{"compound": "Ag₂CuFeO₄", "space_group": "P2/m, #10", "method": "r2SCAN+U", "maximum local magnetic moment [μB]": 3.99, "saturation magnetisation μ_0M_s [T]": 0.00, "energetic preference for ferromagnetism over the lowest-lying alternative ordering [meV per magnetic atom]": -13}
{"compound": "Pd7ZnSb2", "space_group": "I4/mmm", "method": "r²SCAN", "interband contribution to ε2 at 3 eV": 10, "interband contribution to ε2 at 5 eV": 5.2}
{"compound": "Tb5CuBi3", "space_group": "P-62m", "method": "r2SCAN+rVV10", "volume [A^3/atom]": 26.3}
{"compound": "Hg₃MnS₄", "space_group": "Pmn2₁, #31", "method": "r2SCAN+rVV10", "heat of formation [eV atom⁻¹]": -0.42}
{"compound": "ScGe(010) contact to Cu₂ZnGeSe₄(001)", "method": "r2SCAN+rVV10 with HSE06 band edges", "remark": "this method failed a lab check: a barrier's change between two metals on one substrate", "φBn [eV]": -0.08, "φBp [eV]": 0.88}
{"compound": "Na₄FeO₄ (sodium ferrate(IV))", "space_group": "P1̄, #2", "method": "r2SCAN shifted to the HSE06 gap", "calculated absorption onset energy minus bandgap [eV]": 0.02, "direct absorption coefficient at 589 nm [per μm]": 0.00, "theoretical maximum power conversion efficiency of a 0.5 μm thick solar cell from direct absorption [%]": 11.3}
{"compound": "(NO₂)RuF₆", "space_group": "Cmmm, #65", "method": "r2SCAN+rVV10", "heat of formation [eV atom⁻¹]": -1.47}
{"compound": "SrMg₃Si₂", "space_group": "C2/m, #12", "system": "300 K", "method": "r²SCAN", "third- to second-order force ratio F3/F2 in percent at classical thermal displacements": 20, "percentage share of four-phonon interactions in the scattering of heat-conducting phonons": 5, "coherence contribution to lattice thermal conductivity in percent": 12}
{"compound": "K₃Ra₂AmO₆", "space_group": "C2/m, #12", "method": "r²SCAN", "saturation magnetisation μ_0M_s [T]": 0.19}
{"compound": "Zr5Sn2C3", "space_group": "R-3m", "system": "(0001) surface, ending in Sn over Zr and C and, on the other side, ending in Zr over C", "method": "r²SCAN", "mean E_surf [J m-2]": 1.95, "mean direction-averaged surface stress (tensile positive) [N/m]": 1.8}
{"compound": "YCuSnS3", "space_group": "Ama2", "method": "HSE", "optical permittivity ε_opt": 7.44, "RI": 2.73, "birefringence": 0.099, "reflectance in the transparent region below the gap": 0.215, "electronic dipole polarizability [Å³ per formula unit]": 21.6}
{"compound": "Ta5GaP2", "space_group": "I4/mcm", "method": "r²SCAN", "modulus of rigidity (G) [GPa]": 119, "tensile modulus [GPa]": 303, "Poisson ratio": 0.27, "volumetric mass density [g/cm^3]": 13.7, "bulk modulus (K) [GPa]": 217, "elastic anisotropy (universal index)": 0.03}
{"compound": "YSeS", "space_group": "Pmmn, #59", "system": "m/n superlattice, m = 2, n = 2", "method": "r2SCAN-L", "absorption edge at α = 10 μm⁻¹ [eV]": 2.948, "reflectivity at 589 nm [%]": 26.02, "refractive index at a wavelength of 589 nm": 3.074, "extinction coefficient k at 589 nm": 0.150, "refractive index at a wavelength of 193 nm": 1.852, "extinction coefficient k at 193 nm": 1.996}
{"compound": "NaBa₄B₃N₆", "space_group": "Im3̄m, #229", "method": "r2SCAN+U ΔSCF, scaled to measurement", "est. first 4f-to-5d transition energy of Ce(III) in absorption [eV]": 2.66}
{"compound": "Ba2CuZnSn2", "space_group": "P-6m2", "method": "r²SCAN", "unscreened Drude plasma energy [eV]": 3.05, "smallest eigenvalue of the unscreened plasma frequency tensor [eV]": 0.35, "position of the lowest plasmon resonance [eV]": 2.39, "width of the transparency window above the plasmon [eV]": 0.00, "localized surface plasmon resonance quality factor −ε1/ε2 at 633 nm": 0.43, "solar absorptance αs (opaque) [%]": 52}
{"compound": "Ti₃TaN", "space_group": "Pm3̄m, #221", "system": "C_N defect, substitution level 1/8", "method": "HSE", "electronic density of states near the Fermi level (within about 0.4 eV) [states/eV per atom]": 0.448}
{"compound": "half-Heusler NaMgP", "space_group": "F-43m", "method": "r²SCAN", "heat of formation [eV atom⁻¹]": -0.68}
{"compound": "Sr2MoO4", "space_group": "Immm", "method": "HSE", "calculated band gap [eV]": 0.00, "experimental value": "Sr2MoO4 (I4/mmm): band gap = 0 eV (a metal, no gap)"}
{"compound": "ErPt2Si2", "space_group": "P4/nmm", "method": "r²SCAN", "remark": "metallic, and in good metals electrons carry most of the heat", "bulk-to-shear modulus ratio": 6.47, "speed of longitudinal sound waves [km/s]": 4.13, "shear sound velocity [km/s]": 1.48, "average sound velocity [km/s]": 1.68, "θD [K]": 195, "κ_min [W/mK]": 0.60}
{"compound": "BaSrAuGe", "space_group": "R3m", "system": "on the lattice of BaSrCuGe", "method": "GGA-PBEsol", "ρλ perpendicular to the c-axis [10⁻¹⁶ Ω m²]": 19.58, "(ρλ)_c [10⁻¹⁶ Ω m²]": 47.39}
{"compound": "Ga₅P₃Te₂S", "space_group": "Pmm2, #25", "method": "r²SCAN", "remark": "signs depend on the cell's orientation", "piezoelectric coefficient d15 [pC/N]": 4.4, "piezoelectric coefficient d24 [pC/N]": 5.0, "piezoelectric coefficient d31 [pC/N]": 1.4, "piezoelectric coefficient d32 [pC/N]": -0.1, "piezoelectric coefficient d33 [pC/N]": 0.5}
{"compound": "Y₄SnTe₄", "space_group": "C2/m, #12", "method": "r2SCAN+rVV10", "44 component of the elastic stiffness tensor in Voigt notation [GPa]": 24.8, "55 component of the elastic stiffness tensor in Voigt notation [GPa]": 26.4, "66 component of the elastic stiffness tensor in Voigt notation [GPa]": 38.3, "15 component of the elastic stiffness tensor in Voigt notation [GPa]": -1.5, "25 component of the elastic stiffness tensor in Voigt notation [GPa]": -6.2, "35 component of the elastic stiffness tensor in Voigt notation [GPa]": 17.2}
{"compound": "NiP₃O₉", "space_group": "P1̄, #2", "method": "r2SCAN+U", "volume [A^3/atom]": 12.2}
{"compound": "alpha-alumina", "system": "C_O–Cuᵢ complex", "method": "PBE0", "remark": "C_O–Cu_i(+7) may not be converged; the host may rearrange around C_O–Cu_i(+7); C_O(+4) may not be converged; a level of C_O–Cu_i may be missing", "binding energy of the complex for C_O[4+] + Cuᵢ[3+] → (C_O–Cuᵢ)[7+] (> 0 is attractive) [eV]": -1.77}
{"compound": "TlCdSnCl₅", "space_group": "C2/c, #15", "method": "r2SCAN+rVV10", "average Tl Bader charge [e]": 0.78, "average Cd Bader charge [e]": 1.17, "average Sn Bader charge [e]": 1.36, "average Cl Bader charge [e]": -0.66}
{"compound": "La2Ru2Zn3", "space_group": "C2/m", "method": "r²SCAN", "PDOS(EF) of lanthanum 5d orbitals per eV per atom of La": 0.42, "PDOS(EF) of lanthanum 4f orbitals per eV per atom of La": 0.095, "PDOS(EF) of ruthenium 4d orbitals per eV per atom of Ru": 0.86, "PDOS(EF) of zinc 3d orbitals per eV per atom of Zn": 0.015}
{"compound": "BaZrP2O8", "space_group": "P-3m1", "method": "LDA", "heat of formation [eV atom⁻¹]": -3.14}
{"compound": "Y₂Pd₂Pt₄Si", "space_group": "I4/mmm, #139", "method": "r²SCAN", "interband contribution to ε2 at 3 eV": 10, "interband contribution to ε2 at 5 eV": 7.6}
{"compound": "LaYPd₃", "space_group": "Cmcm, #63", "method": "r²SCAN", "interband contribution to ε2 at 0.5 eV": 66, "interband contribution to ε2 at 0.75 eV": 36, "interband contribution to ε2 at 1 eV": 22, "interband contribution to ε2 at 1.25 eV": 19, "interband contribution to ε2 at 1.5 eV": 16, "interband contribution to ε2 at 2 eV": 15}
{"compound": "Ag3MnF6", "space_group": "P21/c", "method": "HSE", "highest Mn on-site moment magnitude within atom-centered spheres [μB]": 3.31}
{"compound": "NaCl-type scandium antimonide", "system": "holes", "method": "HSE06 + SOC", "Seebeck coefficient α for a doping density of 1e+18/cm³ at 900 K [μV K⁻¹]": -15, "Seebeck coefficient α for a doping density of 1e+19/cm³ at 900 K [μV K⁻¹]": -15, "Seebeck coefficient α for a doping density of 1e+20/cm³ at 900 K [μV K⁻¹]": -14, "Seebeck coefficient α for a doping density of 1e+21/cm³ at 900 K [μV K⁻¹]": -1}
{"compound": "Tl₂CrPaSe₄", "space_group": "P2/m, #10", "method": "r2SCAN+rVV10", "volume [A^3/atom]": 26.7}